Simulation summary

r2SCAN+U run on ZrVO4 (#12) finished: isochoric molar heat capacity at 50 K = 13.2 J/(mol K), isochoric molar heat capacity at 100 K = 42.6 J/(mol K), isochoric molar heat capacity at 200 K = 87.6 J/(mol K), isochoric molar heat capacity at 298 K = 111.6 J/(mol K), isochoric molar heat capacity at 600 K = 137.4 J/(mol K), isochoric molar heat capacity at 1000 K = 145.2 J/(mol K)
PBEsol+DMFT run on HfTiSi (#129), +0.8% uniaxial strain along [110] finished: electronic specific-heat coefficient γ = 7.314 mJ/(mol K²)
DFT (r2SCAN) run on TaPtSi (Pnma) finished: lowest optical phonon frequency at Γ (imaginary shown as negative) = 44.63 1/cm, αV/3 (300 K) = 8.190 ppm/°C, Grüneisen constant γ at 300 K = 2.337, constant-pressure heat capacity at 300 K = 70.14 J/(mol K), standard entropy at 298.15 K = 98.91 J/(mol K)
PBEsol+DMFT run on YVIr2Al (#119) finished: electronic specific-heat coefficient γ = 20.260 mJ/(mol K²)
PET-OMAD-S (machine-learned potential) run on BSi2As (#122) finished: lowest optical phonon frequency at Γ (imaginary shown as negative) = 142.9 1/cm, αV/3 (300 K) = 4.886 ppm/°C, Grüneisen constant γ at 300 K = 0.800, constant-pressure heat capacity at 300 K = 75.56 J/(mol K), standard entropy at 298.15 K = 75.00 J/(mol K)
DFT (r2SCAN) run on EuNH (#62) finished: energy above the convex hull = 0.0 meV atom⁻¹, atomisation energy per atom = 3.96 eV/atom, electronic DOS g(EF) = 0.29 per eV per atom, unrenormalised electronic heat capacity coefficient = 2.07 mJ/(mol K²), density = 7.23 g/cm^3
DFT (r2SCAN) run on Ti2MoCo6Ni3 (#160) finished: energy above the convex hull = 73 meV atom⁻¹, atomisation energy per atom = 4.93 eV/atom, electronic DOS g(EF) = 0.50 per eV per atom, unrenormalised electronic heat capacity coefficient = 14.2 mJ/(mol K²), density = 8.77 g/cm^3
PBEsol+DMFT run on SrNiGe (#129) finished: electronic specific-heat coefficient γ = 7.008 mJ/(mol K²)
PBEsol+DMFT run on Fe3N (triiron nitride) (#187) finished: electronic specific-heat coefficient γ = 30.740 mJ/(mol K²)
PBEsol+DMFT run on PdNi2Zn (P4/mmm), on the lattice of PdNi2Al finished: electronic specific-heat coefficient γ = 41.48 mJ/(mol K²)
r2SCAN+U run on BaNi(PO4)2 (#147) finished: isochoric molar heat capacity at 50 K = 30 J/(mol K), isochoric molar heat capacity at 100 K = 78 J/(mol K), isochoric molar heat capacity at 200 K = 151 J/(mol K), isochoric molar heat capacity at 298 K = 197 J/(mol K), isochoric molar heat capacity at 600 K = 260 J/(mol K), isochoric molar heat capacity at 1000 K = 283 J/(mol K)
r2SCAN+U run on Sr2WMoO6 (P21/c) finished: entropy of lattice vibrations at 50 K = 16 J/(mol K), entropy of lattice vibrations at 100 K = 61 J/(mol K), entropy of lattice vibrations at 200 K = 153 J/(mol K), entropy of lattice vibrations at 298 K = 226 J/(mol K), entropy of lattice vibrations at 600 K = 380 J/(mol K), entropy of lattice vibrations at 1000 K = 503 J/(mol K)
PBEsol+DMFT run on CoCuAl2 (Fm-3m) finished: electronic specific-heat coefficient γ = 6.692 mJ/(mol K²)
PBEsol+DMFT run on La2Ni2SnSiP2 (#99) finished: electronic specific-heat coefficient γ = 11.600 mJ/(mol K²)
DFT (r2SCAN) run on BaLa2Ag2Sn2 (#166) finished: energy above the convex hull = 105 meV atom⁻¹, atomisation energy per atom = 3.75 eV/atom, electronic DOS g(EF) = 0.10 per eV per atom, unrenormalised electronic heat capacity coefficient = 1.54 mJ/(mol K²), density = 6.85 g/cm^3, ΔEf with SOC = -0.583 eV/atom
r2SCAN+U run on Ga2CrVO6 (#146) finished: entropy of lattice vibrations at 50 K = 5 J/(mol K), entropy of lattice vibrations at 100 K = 27 J/(mol K), entropy of lattice vibrations at 200 K = 94 J/(mol K), entropy of lattice vibrations at 298 K = 158 J/(mol K), entropy of lattice vibrations at 600 K = 305 J/(mol K), entropy of lattice vibrations at 1000 K = 426 J/(mol K)
DFT (r2SCAN) run on Ac4Re6O19 (#197) finished: energy above the convex hull = 0.0 meV atom⁻¹, atomisation energy per atom = 6.40 eV/atom, electronic DOS g(EF) = 0.09 per eV per atom, unrenormalised electronic heat capacity coefficient = 6.1 mJ/(mol K²), density = 9.97 g/cm^3, ΔEf with SOC = -2.477 eV/atom
DFT (r2SCAN) run on Co2RuGaC (#123) finished: energy above the convex hull = 134 meV atom⁻¹, atomisation energy per atom = 5.24 eV/atom, electronic DOS g(EF) = 0.33 per eV per atom, unrenormalised electronic heat capacity coefficient = 3.85 mJ/(mol K²), density = 8.91 g/cm^3
DFT (r2SCAN) run on chalcopyrite-type LiPN2 finished: isochoric molar heat capacity at 50 K = 1.6 J/(mol K), isochoric molar heat capacity at 100 K = 11.2 J/(mol K), isochoric molar heat capacity at 200 K = 37.6 J/(mol K), isochoric molar heat capacity at 298 K = 56.8 J/(mol K), isochoric molar heat capacity at 600 K = 83.6 J/(mol K), isochoric molar heat capacity at 1000 K = 93.2 J/(mol K)
DFT (r2SCAN) run on Th2IrAs2 (#194) finished: energy above the convex hull = 0.0 meV atom⁻¹, atomisation energy per atom = 6.33 eV/atom, electronic DOS g(EF) = 0.62 per eV per atom, unrenormalised electronic heat capacity coefficient = 7.25 mJ/(mol K²), density = 11.27 g/cm^3, ΔEf with SOC = -1.375 eV/atom
r2SCAN+rVV10 run on CuSO4 (copper sulfate) (#11) finished: entropy of lattice vibrations at 50 K = 12.6 J/(mol K), entropy of lattice vibrations at 100 K = 36.0 J/(mol K), entropy of lattice vibrations at 200 K = 78.6 J/(mol K), entropy of lattice vibrations at 298 K = 114.0 J/(mol K), entropy of lattice vibrations at 600 K = 195.0 J/(mol K), entropy of lattice vibrations at 1000 K = 264.0 J/(mol K) [measured: CuSO4 (Pnma): standard entropy 109 J/(mol K) (298.15 K, evaluated compilation)]
DFT (r2SCAN) run on Ni10GeB3 (#225) finished: energy above the convex hull = 21 meV atom⁻¹, atomisation energy per atom = 5.17 eV/atom, electronic DOS g(EF) = 0.32 per eV per atom, unrenormalised electronic heat capacity coefficient = 10.6 mJ/(mol K²), density = 8.34 g/cm^3
DFT (r2SCAN) run on NiRh2Sn4 (#166) finished: energy above the convex hull = 59 meV atom⁻¹, atomisation energy per atom = 4.41 eV/atom, electronic DOS g(EF) = 0.42 per eV per atom, unrenormalised electronic heat capacity coefficient = 6.93 mJ/(mol K²), density = 8.99 g/cm^3, ΔEf with SOC = -0.318 eV/atom
DFT (PBEsol) run on MgMoN2 (P63/mmc) finished: lowest optical phonon frequency at Γ (imaginary shown as negative) = 122.5 1/cm, αV/3 (300 K) = 5.478 ppm/°C, linear thermal expansion coefficient perpendicular to the c axis at 300 K = 5.172 ppm/°C, linear expansion coefficient α∥c at 300 K = 6.089 ppm/°C, Grüneisen constant γ at 300 K = 1.472, constant-pressure heat capacity at 300 K = 68.00 J/(mol K)